First-principles data

r2SCAN meta-GGA gives monoclinic BeGaF₅ in C2/c, #15 a density-of-states mass of conduction electrons of 0.68 mₑ, a 300 K effective density of conduction-band states N_C of 1.4e+19 cm^-3, an energy separation to the next conduction band of 2.67 eV, a valence-band hole effective mass of 6.1 mₑ, a hole DOS effective mass of 6.2 mₑ and a N_V (300 K) of 3.9e+20 cm^-3. HSE06 hybrid DFT gives Hf2SnN in P63/mmc (on the lattice of Ti2SnN) a calculated bandgap of 0.00 eV. HSE06 hybrid DFT gives rhombohedral MgGa₂SnO₆ in R3, #146 a calculated minimum direct band gap of 4.438 eV, a direction-averaged hole mass m_h (harmonic mean) of 1.544 mₑ and an optical transition energy (median) of 11.51 eV. r2SCAN+rVV10 gives GeBr4 in P21/c a V_zz(Ge) of -0.195 ×10²¹ V/m², a (V_xx − V_yy)/V_zz at the Ge site of 0.66, a magnitude of the Ge quadrupole coupling constant of 0.923 MHz and a highest zero-field quadrupole resonance frequency of the Ge nuclei of 0.148 MHz. r2SCAN+rVV10 predicts that monoclinic LiRa₂AlS₄ in P2₁/m, #11 has a V_zz(Li) of -0.086 ×10²¹ V/m², a (V_xx − V_yy)/V_zz at the Li site of 0.34, a magnitude of the Li quadrupole coupling constant of 0.083 MHz, a highest zero-field quadrupole resonance frequency of the Li nuclei of 0.042 MHz, a V_zz(Al) of 0.33 ×10²¹ V/m² and a (V_xx − V_yy)/V_zz at the Al site of 0.87. r2SCAN meta-GGA gives tetragonal TiAgZnGa in P4mm, #99 a ρ_ab (phonon-limited, 300 K) of 18.11 μΩ cm, a phonon-limited electrical resistivity ρ_c at room temperature of 18.03 μΩ cm, an EPC constant λ of 0.287 and a 300 K electron mean free path of 8.345 nm. r2SCAN meta-GGA predicts that a monoclinic GdTa₃O₉(10-2) slab in P2₁/m, #11 (top layer 2 O, then 2 O and O) has an O surface-atom displacement along the outward normal, referenced to the slab center of -1.24 Å. r2SCAN meta-GGA gives monoclinic Ac₂(CN₂)S₂ in C2/m, #12 (absolute temperature 600 K) an a-axis phonon thermal conductivity κ_ph of 3.7 W/m·K, a lattice thermal conductivity along the b axis of 3.0 W/m·K and a κ_L,c of 3.0 W/m·K. r2SCAN+D3(BJ) predicts that Hf2SnS4Te2 in P3m1 (-2.4% biaxial strain in the (0001) plane, other dimensions held) has an electronic DOS in a window of about ±0.2 eV centered on the Fermi energy of 0.249 states/eV per atom, a strain energy of 14.48 meV atom⁻¹ and a half-trace of the in-plane stress tensor (compression negative) of -3.814 GPa. r2SCAN+rVV10 with HSE06 band edges gives a H-site vacancy in triclinic C₁₅H₁₅NO₈ in P-1, #2 (2i site at (0.33, 0.85, 0.48), in equilibrium with the host's decomposition products) a formation energy at the VBM for charge state 0 of 2.12 eV and a formation energy at the VBM for charge state -1 of 5.55 eV. r2SCAN meta-GGA predicts that the (0001) surface of CoPd in R-3m has a surface formation energy of 1.22 J/m^2. PET-OMat-S (machine-learned potential) gives orthorhombic TaW₃Mo₄ in Immm, #71 a formation enthalpy of -0.06 eV atom⁻¹. MACE-MPA-0 (machine-learned potential) gives BaSbO3 in R3 (on the lattice of BaBiO3) a lowest optical phonon frequency at Γ (imaginary shown as negative) of -122.4 cm-1. r2SCAN meta-GGA predicts that tetragonal Rb₂WBr₂I₄ in I4/mmm, #139 has an atomic volume of 38.4 Å3/atom. HSE06 hybrid DFT gives Ba2YInTe5 in Cmc21 an optical dielectric constant of 7.28, a refraction index of 2.70, a n_max − n_min of 0.146, a sub-gap reflectivity R of 0.211 and an electronic polarizability α_e of 52.7 Å³ per formula unit. r2SCAN meta-GGA gives phase III thallium(I) nitrate an atomic volume of 15.1 Å3/atom. As measured, TlNO3 (Pnma) has a volume of 15.61 Å³/atom (300 K, diffraction).